## CsLiMnTe2 (space group I-4m2)
r2SCAN results
max. atomic moment: 4.35 μ_B
saturation magnetization: 0.00 T
magnetic energy difference ΔE = E_other − E_FM (lowest-energy other order): -72.2 meV per magnetic atom

## AgBrCl2Cs (space group I4/mmm)
HSEsol results
cell volume per atom: 29.5 Å^3/atom

## CsRbSe3 (space group Cmc21)
r2SCAN results
formation energy per atom: -0.98 eV atom⁻¹

## B2F7Rb (space group Cm)
HSE06 results
calculated E_g: 10.37 eV

## AlAs2Ga2P (space group Imm2)
PBE results
bulk modulus B: 68 GPa

## hcp Hf, +6.75% [1-100]/[11-20] shear strain
PET-OMat-S (machine-learned potential) results
lowest Γ-point phonon frequency excluding acoustic modes (imaginary reported as negative): 70.50 cm⁻¹

## CrNORb (space group I212121)
r2SCAN results
calculated density: 4.18 g/cc
cohesive energy per atom: 4.20 eV atom⁻¹
DOS at the Fermi level: 0.10 per eV per atom

## Rh2Be (space group I4/mmm)
phonons alone in r2SCAN, at 300 K results
electron MFP at room temperature from r²SCAN: 3.8 nm

## fluorite-type Ga2Pt (space group Fm-3m), +1.12% [110]/[001] shear strain
PBEsol results
lowest Γ-point phonon frequency excluding acoustic modes (imaginary reported as negative): 165.7 cm⁻¹
EPC constant λ: 0.659
electron mean free path at room temperature: 7.756 nm

## CaIr2Si2 (space group I4/mmm)
PBEsol results
formation energy per atom: -0.96 eV atom⁻¹

## MoN3TaW (space group P3m1)
r2SCAN results
elastic stiffness c33: 720.6 GPa
elastic stiffness c44: 126.7 GPa
intraband plasma frequency ω_p (isotropic average): 5.352 eV
Drude ħω_p (ab-plane component): 5.721 eV
unscreened plasma frequency along c: 4.525 eV
orientation-averaged ρλ product: 8.918 10⁻¹⁶ Ω m²

## AsLiSe2Zn3 (space group Imm2)
HSE06 results
cell volume per atom: 20.9 Å^3/atom

## BiInSb2Te6, freestanding sheet
HSE06 results
calculated E_g: 0.80 eV

## Cd2O4Re (space group Imm2)
r2SCAN results
max. atomic moment: 0.79 μ_B
saturation magnetization: 0.00 T
magnetic energy difference ΔE = E_other − E_FM (lowest-energy other order): -61 meV per magnetic atom

## Ag2AlZr2 (space group I4/mmm)
r2SCAN, from the optical spectrum results
Drude plasma frequency: 4.43 eV

## N2ScY (space group P3m1)
LDA results
cell volume per atom: 14.8 Å^3/atom

## Y2ZnGe (space group Cmcm)
r2SCAN results
calculated density: 5.96 g/cc
cohesive energy per atom: 3.97 eV atom⁻¹
DOS at the Fermi level: 0.542 per eV per atom

## Cr3La5O18Tc3 (space group Cm)
r2SCAN results
magnetic moment per atom: 0.00 μ_B/atom

## Ir2Sb (space group Fm-3m)
MACE-MPA-0 (machine-learned potential) results
Voigt–Reuss–Hill shear modulus: 55.16 GPa
VRH Young's modulus: 150.2 GPa
elastic stiffness c11: 238.6 GPa
elastic stiffness c12: 152.0 GPa
elastic stiffness c44: 64.84 GPa
Poisson's ratio (Voigt–Reuss–Hill average): 0.362

## Ca5Si2N6 (space group C2/m)
r2SCAN results
calculated density: 3.06 g/cc
decomposition energy ΔE_d (compound minus competing phases): 18 meV atom⁻¹
cohesive energy per atom: 5.06 eV atom⁻¹

## zinc blende BP (space group F-43m)
PBEsol results
cell length a: 4.521 Å
calculated density: 3.002 g/cc
avg. NN distance r_NN: 1.958 Å
mean interatomic distance between boron and its 4 nearest neighbouring atoms: 1.958 Å
experiment: a = 4.538 Å (zinc blende, single crystal, 100 K, single-crystal XRD), density = 2.9 g/cm³ (cubic, 298 K)

## AuF8Sn (space group Cm)
PBE results
magnetic moment per atom: 0.00 μ_B/atom

## CsN3 (space group C2/m)
r2SCAN+rVV10 results
calculated density: 3.64 g/cc
decomposition energy ΔE_d (compound minus competing phases): 6 meV atom⁻¹
cohesive energy per atom: 4.04 eV atom⁻¹
experiment: CsN3 (I4/mcm): density = 3.5 g/cm³ (approximate)

## S4SnTi (space group I-4)
PBEsol results
Debye temperature from elastic wave velocities: 197.6 K